Computed values

[r2SCAN] fluorite CaF2: volume = 13.4 Å³/atom; vs experimental value: volume = 13.59 Å³/atom (298 K, diffraction)
[MS1] fluorite-type PtAl2 (space group Fm-3m): volume = 17.2 Å³/atom; vs experimental value: volume = 17.20 Å³/atom (diffraction)
[PBEsol] LuWO4 (space group P2/c), +2.4% biaxial strain in the (010) plane: volume = 11.9 Å³/atom
[r2SCAN] CePa2Pu3P6 (space group C2/m): volume = 23.3 Å³/atom
[r2SCAN] AgBi2VO6 (space group R3, rhombohedral): volume = 14.0 Å³/atom
[PBEsol] Sr3Fe2SnSe9 (space group P-3m1, trigonal): volume = 24.3 Å³/atom
[r2SCAN+D3(BJ)] wurtzite BP (space group P6_3mc, hexagonal), +1.5% biaxial strain in the (10-10) plane: volume = 11.8 Å³/atom; vs experimental value: unstrained BP (F-43m): volume = 11.77 Å³/atom (diffraction)
[r2SCAN] BiSc6Se3 (space group P2_1/m, monoclinic): volume = 22.7 Å³/atom